DFT results

crystal; symmetry; experimental value; theory; bulk modulus K [GPa]
CsZn4(BO3)3; P2/c; -; r2SCAN; 72
MnIr2Al4; R-3m, No. 166; -; r2SCAN; 168
Sc2HfN3; I4/mmm, No. 139; -; r2SCAN; 238
gamma-CuMoO4; P-1; CuMoO4 (γ, P-1): bulk modulus = 68 GPa (third-order Birch-Murnaghan fit, B' = 3.1, high-pressure powder XRD); r2SCAN; 93
TcGa2Sn; P2_1/c, No. 14; -; r²SCAN+rVV10; 116
Nb5Al3C; P6_3/mcm, No. 193; -; r2SCAN; 176
YTa2Ga4; I4/mmm; -; r2SCAN; 134
Mg3Rh4Al; P4/mmm, No. 123; -; r2SCAN; 145
monazite-type terbium phosphate; -; -; r2SCAN; 139
lithium carbonate (Li2CO3); P6_3/mcm, No. 193; Li2CO3 (C2/c): bulk modulus = 31.5 GPa (powder, high-pressure neutron diffraction); r2SCAN; 82
cupric oxide (CuO); I4_1/acd, No. 142; -; r²SCAN+U; 167
Sr5Sn3; I4/mcm, No. 140; -; r2SCAN; 29
Ca2RhCu2; Immm; -; r2SCAN; 70
CuAu-ordered Ga2SbAs; P-4m2, No. 115; -; r²SCAN+rVV10; 64
SrY2O; R-3m, No. 166; -; r2SCAN; 47
Nb2MoTe6; C2/m; -; r²SCAN+rVV10; 38
Ag2MgSiS4; I-42m, No. 121; -; r2SCAN; 64
Sr2CuAgAs2; P-6m2, No. 187; -; r2SCAN; 59
ZrMn6AlSn5; P-6m2, No. 187; -; r2SCAN; 72
Mg3IrAl3Si2; P-62m, No. 189; -; r2SCAN; 94
YZr3Ru4; R-3m, No. 166; -; r2SCAN; 170
Sc2Pd2GaAl3; Cm, No. 8; -; r2SCAN; 114
CaBi2RhO6; P2_1/c, No. 14; -; r2SCAN; 76
CaSnO3; Pnma; bulk modulus = 162.6 GPa (single crystal, single-crystal X-ray diffraction under pressure); r2SCAN; 166
AuVO3; Pnma, No. 62; -; r2SCAN; 9
HfVC; Fmmm; -; PBEsol; 215
LiCuMgCrO4; P2/m, No. 10; -; r²SCAN+U; 155
SrSmInSeS3; Pnma, No. 62; -; r²SCAN+rVV10; 46
Co3FeS8; R-3, No. 148; -; r2SCAN; 124
Mn4Pd4Ni; I4/mmm; -; MACE-MPA-0 (machine-learned potential); 107
Ba3Ti3O8; P4/mmm, No. 123; -; r2SCAN; 141
LaCu2In2; C2/m, No. 12; -; r2SCAN; 74